Calculations on valence-band holes in NH4Ge3O4(BO4) in P-1 with r2SCAN+SOC (remark: The holes are so heavy that they may hop rather than move in bands, which the calculation assumes) yield a maximum S²σ/τ at 300 K of 2.2 ×10¹⁰ W/(m K² s), a maximum S²σ/τ at 600 K of 1.6 ×10¹⁰ W/(m K² s) and a maximum S²σ/τ at 900 K of 1.4 ×10¹⁰ W/(m K² s).
Calculations on Ba4PtSi3 in Pmm2 with DFT-r2SCAN yield a density of electronic states at εF of 0.48 per eV per atom.
With DFT-HSE06, we obtain for MgMoF5 in C2/c a calculated E_gap of 3.97 eV.
With DFT-r2SCAN, we obtain for VCoNi2 in I-4m2 a 400–700 nm absorption cross section per volume of a sphere in water in the small-particle limit of 6.9 μm²/μm³ and a 700–1350 nm absorption cross section per volume of a sphere in water in the small-particle limit of 2.5 μm²/μm³.
Calculations on Au4CuSi in Cmmm with DFT-r2SCAN yield a density of electronic states g(E) within roughly 0.2 eV on either side of the Fermi level of 0.289 states/eV per atom, a polarization-averaged intraband plasma energy of 7.495 eV and a directionally averaged resistivity–mean free path product of 9.493 10⁻¹⁶ Ω m².
With r2SCAN+rVV10, we obtain for Cs2ThSe3 in C2/m an electron effective mass mn* (density of states) of 2.4 m₀, an effective density of states for electrons at T = 300 K of 9.3e+19 per cm³, an energy of the next conduction band above the lowest one of 0.13 eV, a mh* of 1.6 m₀, a hole density-of-states effective mass of 1.8 m₀ and an effective density of states at the valence band edge at 300 K of 5.9e+19 per cm³.
With DFT-r2SCAN, we obtain for Ba3Ga2Sn4 in C2/m an average interband ε₂ between 800 and 2500 nm of 10.
With r2SCAN+rVV10, we obtain for amorphous As5Te50Se45 (remark: a learned potential made the glass; its conductivities tend to be high) a glass-limit thermal conductivity at 300 K from Cahill's formula of 0.23 W m-1 K-1, a high-temperature limit of the Cahill-Pohl minimum thermal conductivity of 0.24 W m-1 K-1, a P-wave velocity VP of 2.13 km s⁻¹ and a vT of 1.12 km s⁻¹.
Calculations on F on O's site in MgGeO3 in Pbca (site 8c at 0.03 0.69 0.49, in the growth that favours it most) with r2SCAN with HSE06 band edges yield a defect formation energy E^f for a mid-gap Fermi level of 0.13 eV.
With DFT-r2SCAN, we obtain for CeBS3 in Pna21 (at 300 K) a κL along a in a single 100 nm grain of 0.78 W m-1 K-1, an intragranular κ_lat along the b axis (grain size 100 nm) of 0.94 W m-1 K-1 and a c-axis lattice thermal conductivity of a single 100 nm grain of 1.4 W m-1 K-1.
Calculations on Co5Zn2GeB2 in P4/mbm with DFT-r2SCAN yield a first-neighbor distance r(Co–B) of 1.99 angstrom, a first-neighbor distance r(Co–Ge) of 2.39 angstrom and a first-neighbor distance r(Zn–B) of 2.46 angstrom.
With DFT-r2SCAN, we obtain for CaAu4Ge in Pmma an intraband plasma frequency of 4.24 eV, a vF,rms of 6.40 ×10⁵ m/s, a bulk resistivity × electron mean free path of 18.4 ×10⁻¹⁶ Ω m², a minimum plasma frequency of 3.03 eV, a maximum Drude plasma frequency of 4.74 eV and a best-axis ρλ of 14.9 ×10⁻¹⁶ Ω m².
With DFT-HSE06, we obtain for C9H14O3 in P-1 a calculated E_gap of 4.58 eV.
With DFT-HSE06, we obtain for Mg3ZnSe4 in P-43m a high-frequency relative permittivity of 4.64, a refractive index (RI) of 2.16, a Δn of 0.000, a reflectivity below the band gap of 0.134 and an electronic polarizability of 26.3 Å³ per formula unit.
With DFT-PBEsol, we obtain for Fe2Co3Ni4 in C2/m an enthalpy of formation of -0.01 eV atom⁻¹.
With DFT-r2SCAN, we obtain for Nb3Au2N in P4132 a calculated E_gap of 0.00 eV.
Calculations on La2CuOsSi6 in Amm2 with r2SCAN+SOC yield a calculated E_gap of 0.00 eV.
With DFT-r2SCAN, we obtain for YCo4Sb2 in P42/mnm a resistivity × MFP, worst axis of 57.1 ×10⁻¹⁶ Ω m² and a charge-current spin polarization Pj of 57 %.
With r2SCAN+rVV10, we obtain for SrTl(111) [Pm-3m]/Au(111) [Fm-3m] an ideal work of separation (W_sep) of 1.97 J m⁻², a d_min (film–substrate) of 2.83 angstrom and a contact potential difference Φ(film) − Φ(substrate) of -1.67 eV.
With DFT-PBEsol, we obtain for Pb7Si in P-43m a cell volume per atom of 38.0 Å3/atom.
With r2SCAN+rVV10 with HSE06 band edges, we obtain for K_{Ba} in BaCaMgSbP in Cmc21 (in the growth that favours it most) an E_f(q = 0, EF = E_VBM) of 1.40 eV and an E_f(q = -1, EF = E_VBM) of 1.44 eV.
Calculations on chalcopyrite CuBS2 (-0.8% biaxial strain in the (100) plane) with DFT-HSE06 yield a cell parameter along the c axis of 8.877 angstrom, a mass per unit volume of 4.105 g/cm3, a mean distance to the closest neighbouring atom of 2.019 angstrom, a minimum first-shell distance around S of 1.930 angstrom, a longest S bond length in the first coordination shell of 1.935 angstrom and a strain along the (100) plane normal of 0.770 %. As measured, unstrained CuBS2 (I-42d) has a = 5.044, c = 8.947 Å (powder X-ray diffraction).
Calculations on Y2ZrIr4Ga3 in P-4m2 with DFT-r2SCAN yield a cell volume per atom of 18.8 Å3/atom.
With DFT-r2SCAN, we obtain for the (100) surface plane of Mo5Al22 in Fdd2 (terminated by MoAl2 (out of MoAl5), with Al (out of MoAl2), Al (out of MoAl5), half a plane of Al, Al, Mo (out of MoAl), Al, Al (out of MoAl), half a plane of Al, MoAl4 (out of MoAl5), MoAl (out of MoAl2), 3 Al (out of MoAl5) and 2 Al beneath) a specific surface energy of 1.81 J m⁻².